Au (Fm-3m): calculated and measured properties

### Heat capacity at 300 K
| source | value | notes |
|---|---|---|
| DFT (PBE) | 26.2 J/(K mol Au) | calculated |
| PET-OMAD-S (machine-learned potential) | 25.78 J/(K mol Au) | calculated |
| r2SCAN meta-GGA | 26.18 J/(K mol Au) | calculated |
| DFT-LDA | 25.61 J/(K mol Au) | calculated |
| DFT (PBEsol) | 25.72 J/(K mol Au) | calculated |
| lab | 25.5 J/(mol K) | heat capacity, 298 K |

### Electron-phonon coupling
| source | value | notes |
|---|---|---|
| PBEsol with spin–orbit coupling | 0.19 | calculated |
| DFT (PBEsol) | 0.166 | calculated |
| Eliashberg theory (on r2SCAN's linear response, with PBEsol's spin-orbit correction) | 0.23 | calculated |
| r2SCAN meta-GGA | 0.21 | calculated |
| lab | 0.13 | femtosecond pump-probe reflectivity |

### Young's modulus
| source | value | notes |
|---|---|---|
| r2SCAN meta-GGA | 53.5 GPa | calculated |
| SevenNet-0 (machine-learned potential) | 23.45 GPa | calculated |
| AM05 | 71.58 GPa | calculated |
| DFT (PBEsol) | 69.59 GPa | calculated |
| rSCAN | 60.28 GPa | calculated |
| EAM (force field) | 78.3 GPa | calculated |
| DFT (PBE) | 54.86 GPa | calculated |
| rVV10 | 46.9 GPa | calculated |
| r2SCAN+rVV10 | 62 GPa | calculated |
| DFT-LDA | 73.37 GPa | calculated |
| RPBE | 47.85 GPa | calculated |
| PBE+D3(BJ) | 72.17 GPa | calculated |
| PET-OMat-S (machine-learned potential) | 8.22 GPa | calculated |
| HSE06 hybrid DFT | 66.8 GPa | calculated |
| lab | 78 GPa | 293 K |
| lab | 74.5 GPa | electrodeposit |
| lab | 79 GPa | fcc, 293 K, annealed |

### Bulk modulus
| source | value | notes |
|---|---|---|
| rVV10 | 131.2 GPa | calculated |
| PET-MAD, Reuss's bound at 300 K, on a structure that the potential relaxed and DFT didn't | 114 GPa | calculated |
| revPBE+D3 | 171 GPa | calculated |
| OFR2 | 166 GPa | calculated |
| rev-vdW-DF2 | 157.3 GPa | calculated |
| vdW-DF2 | 95.19 GPa | calculated |
| r2SCAN meta-GGA | 154.7 GPa | calculated |
| DFT (PBEsol) | 175.2 GPa | calculated |
| rSCAN | 156 GPa | calculated |
| DFT-LDA | 194.2 GPa | calculated |
| HSE06+D3 | 181 GPa | calculated |
| HSE06 hybrid DFT | 148 GPa | calculated |
| PET-OMat-S (machine-learned potential) | 131.4 GPa | calculated |
| revTPSS | 177 GPa | calculated |
| lab | 171.7 GPa | 298 K, adiabatic, from single-crystal constants |
| lab | 180 GPa | fcc |

### Cohesive energy
| source | value | notes |
|---|---|---|
| r2SCAN meta-GGA | 3.42 eV/atom | calculated |
| r2SCAN+rVV10 | 3.81 eV/atom | calculated |
| DFT (PBE) | 3.05 eV/atom | calculated |
| lab | 364.7 kJ/mol, or 3.78 eV per atom | - |

### Mean speed of sound
| source | value | notes |
|---|---|---|
| r2SCAN meta-GGA | 1.13 km/s | calculated |
| lab | 1.362 km/s | Debye average of CRC Handbook measured speeds |